PET-MAD-S 1.6 (machine-learned potential) predicts that galena (PbS) (Fm-3m) (+2.4% biaxial strain in the (001) plane) has a volume per atom of 27.9 Å³ per atom. As measured, unstrained PbS (Fm-3m) has a volume of 26.15 Å³/atom (diffraction).
r2SCAN gives CuAl₃ (P4/mmm, #123) a volume per atom of 14.6 Å³ per atom.
MACE-MPA-0 (machine-learned potential) gives zinc-blende ZnS a volume per atom of 20.2 Å³ per atom. Measurements on it find a volume of 19.84 Å³/atom (diffraction).
r2SCAN+rVV10 gives Rb₂CaSnPo₄ (Cmc2₁, #36) a volume per atom of 39.6 Å³ per atom.
r2SCAN gives SrRu₂O₆ (P3̄1m, #162) a volume per atom of 13.8 Å³ per atom.
PBE gives LaCuOTe (P4/nmm, #129) a volume per atom of 20.7 Å³ per atom.
PET-OMAD-S (machine-learned potential) predicts that tetragonal rutile SnO₂ (6 GPa) has a volume per atom of 11.8 Å³ per atom. In the lab, SnO2 (P42/mnm) at ambient pressure shows a volume of 11.97 Å³/atom (diffraction).
r2SCAN gives Na4Al3Si3O12(O2) (P1) a volume per atom of 12.1 Å³ per atom.